Measurements on La3LiMnO8Sr (alloy, I4/mmm) find an ordered moment of 2.3 μB (for Mn, 2 K, neutron powder diffraction). We ran r2SCAN+U on La3LiMnO8Sr (Amm2, orthorhombic) and found that its maximum local moment m_max is 2.52 μB, its μ0M is 0.00 T and its energy of the lowest non-ferromagnetic order relative to the ferromagnetic state is -3 meV per magnetic atom.
When RbCr2F6 (Imma) is calculated with r2SCAN+U, the computed direct band gap is 0.80 eV.
We ran DFT-r2SCAN on NiRu (R-3m) and found that its ab-plane ρ × λ is 4.561 10⁻¹⁶ Ω m² and its (ρλ)_c is 4.931 10⁻¹⁶ Ω m².
We ran DFT-r2SCAN on YTiVO6 (P21/c) and found that its magnetic moment is 0.00 Bohr magnetons per atom.
When O6PbTa2 (P-31m, trigonal) is calculated with PET-OMAD-S (machine-learned potential), the mean atomic volume is 14.4 Å³ per atom.
We ran DFT-PBEsol on B3InN4 (P-43m, cubic) (+0.75% (001) biaxial strain) and found that its mean atomic volume is 8.0 Å³ per atom.
We ran DFT-r2SCAN on CMgN2 (R3m, rhombohedral) and found that its ε(0) is 7.4.
In the lab, AgLi (Pm-3m) shows a volume of 15.90 Å³/atom (diffraction). When CsCl-type AgLi (Pm-3m, cubic) is calculated with PET-OMAD-S (machine-learned potential), the mean atomic volume is 15.0 Å³ per atom.
We ran r2SCAN, for one domain at 0 K on CaNbO3(OH) (Pca21) and found that its absolute c-axis piezoelectric strain coefficient d33 is 16.9 pC/N.
We ran r2SCAN+rVV10 on NaSTl (P4/nmm, tetragonal) and found that its magnetic moment is 0.00 Bohr magnetons per atom.
When BrCl4Rb2Sb (P1, triclinic) is calculated with G0W0 with the Bethe-Salpeter equation (from r2SCAN), the lowest G₀W₀-BSE excitation energy at Q = 0 is 4.41 eV and the computed binding energy of the exciton associated with the optical gap is 1.35 eV.
When N7Na7Re2 (P1, triclinic) is calculated with DFT-HSE06, the computed direct band gap is 2.96 eV.
When Be4Ni5Si4Th (I4/mcm, tetragonal) is calculated with DFT-r2SCAN, the volumetric mass density is 6.76 g/cc, the cohesive energy (E_coh) is 5.05 eV atom⁻¹ and the total DOS at the Fermi energy is 0.193 per eV per atom.
We ran DFT-r2SCAN on Ca2Ge3Zn (P6_3/mmc, hexagonal) and found that its mean atomic volume is 22.2 Å³ per atom.
We ran HSE06 with PBEsol spin-orbit shift on WSe2, doped with 10^20.6 cm⁻³ Nb, grown at 1100 °C with anion share 0.62 and found that its EA − EV is 0.139 eV.
We ran r2SCAN+rVV10 on SbZr3 (Pm-3n, cubic) and found that its mean atomic volume is 21.9 Å³ per atom.
When Si: the Si(001) surface with 1 B and 3 Ge added, and 1 Si removed, structure 33b23a is calculated with DFT-r2SCAN, the energy referenced to the starting point is -2.34 eV.
When Mg3MnSe4 (P-43m, cubic) is calculated with r2SCAN+rVV10, the maximum local moment m_max is 4.32 μB, the μ0M is 0.00 T and the energy of the lowest non-ferromagnetic order relative to the ferromagnetic state is -4 meV per magnetic atom.
When MnPd2As (Fm-3m) is calculated with DFT-r2SCAN, the transport spin polarization is 29 %, the min. plasma freq. over all directions is 5.18 eV, the maximum plasma frequency over all directions is 5.18 eV, the ρ0λ is 12.3 10⁻¹⁶ Ω m², the ρλ along the best axis is 12.3 10⁻¹⁶ Ω m² and the ρλ along the worst axis is 12.3 10⁻¹⁶ Ω m².
When CIPS (CuInP2S6) is calculated with r2SCAN+rVV10, the lowest zone-centre optical mode frequency is 27 1/cm, the maximum zone-center phonon frequency with LO-TO splitting is 598 1/cm and the average polar-mode frequency ⟨ω⟩ is 111 1/cm.
When a freestanding sheet of SeTeZr (P3m1, trigonal) (1 ML) is calculated with r2SCAN+rVV10, the formation enthalpy is -1.23 eV atom⁻¹.
We ran DFT-PBEsol on ordered W0.5Mo2.5Pt (P-4m2, tetragonal) and found that its mean atomic volume is 15.3 Å³ per atom.
When Cs6Sb2Se7 (R3, rhombohedral) is calculated with r2SCAN+rVV10, the formation enthalpy is -1.08 eV atom⁻¹.
We ran DFT (LDA) on B2NP (Cm) (-1.5% uniaxial strain along [010]) and found that its mean atomic volume is 9.5 Å³ per atom.
When undoped AlN (wurtzite, P63mc) is measured, the band gap is 6.2 eV (298 K). We ran r2SCAN+D3(BJ)-ATM on a neutral N vacancy in wurtzite AlN (P63mc) (36-atom cell) and found that its computed largest Eg near the Fermi energy is 2.979 eV and its computed E_gap (HOMO-LUMO) is 0.000 eV.
When Ba2Pd4Sb2Se (P-3m1) is calculated with r2SCAN, for the best-conducting or the mean polarisation (remark: above a zero of ε1 at 2.46 eV that is too damped to count), the lowest plasmon energy ħω_p (highest-conductivity or averaged polarization) is 11.09 eV.
We ran SCAN on B2AsN (P-4m2) and found that its formation enthalpy is 0.00 eV atom⁻¹.
When LuTiO3Cl (C2/m) is calculated with optB86b-vdW, the formation enthalpy is -3.26 eV atom⁻¹.
We ran DFT-r2SCAN on Cr2S2Br (Pnma) and found that its magnetic moment is 1.40 Bohr magnetons per atom.
When CsNaGa2H8 (R-3) is calculated with DFT-HSE06, the computed direct band gap is 6.44 eV.
When C2FeK2O6 (C2/m, monoclinic) is calculated with r2SCAN+U, the mean atomic volume is 12.2 Å³ per atom.
We ran DFT-r2SCAN on Be3CoNi (P4/mmm, tetragonal) and found that its mean atomic volume is 8.4 Å³ per atom.